First-principles data

HSE06 predicts that AgBaFS (space group P4/nmm, #129) has a calculated direct band gap of 2.59 eV.
r2SCAN gives ZrCr6Ge6 (space group Amm2) (remark: metallic, and in good metals electrons carry most of the heat) a Pugh's ratio B/G of 1.00, a longitudinal wave speed cL of 5.37 km s⁻¹, a transverse sound velocity of 3.52 km s⁻¹, an average sound velocity of 3.85 km s⁻¹, a TD of 464 K and a lower limit of lattice thermal conductivity of 1.1 W/mK.
r2SCAN+rVV10 with HSE06 band edges gives a Nb(110)/ZrGeO4(001) Schottky contact (remark: this method failed a lab check: a barrier's change between two metals on one substrate) an n-SBH of 1.27 eV and a p-SBH of 4.56 eV.
PBEsol predicts that rutile-type O2Ru (-1.5% biaxial strain in the (110) plane) has a calculated E_gap of 0.0 eV. In experiments on unstrained O2Ru (P42/mnm), the band gap is 0 eV (a metal, no gap).
r2SCAN predicts that M-FOSb has a bandgap (r2SCAN, SOC not included) of 3.66 eV.
PBEsol gives CrMoP2 (space group P-3m1) an average volume per atom of 13 A^3/atom.
r2SCAN+rVV10 with HSE06 band edges predicts that interstitial Hf in Hf2TeS6 (space group C2/m) (in the growth that favours it most) (remark: further charges may be stable) has a formation energy for EF in the middle of the band gap of -0.21 eV.
r2SCAN predicts that the Pb 4f core level of O3Pb2 (space group P21/c, #14) (reference: lead, in space group 225) has a core-level binding energy referenced to the VBM of 136.29 eV, a core-level binding energy shift of -0.61 eV, an initial-state contribution to the binding energy shift of -1.86 eV and a BE shift due to core-hole screening of 1.24 eV.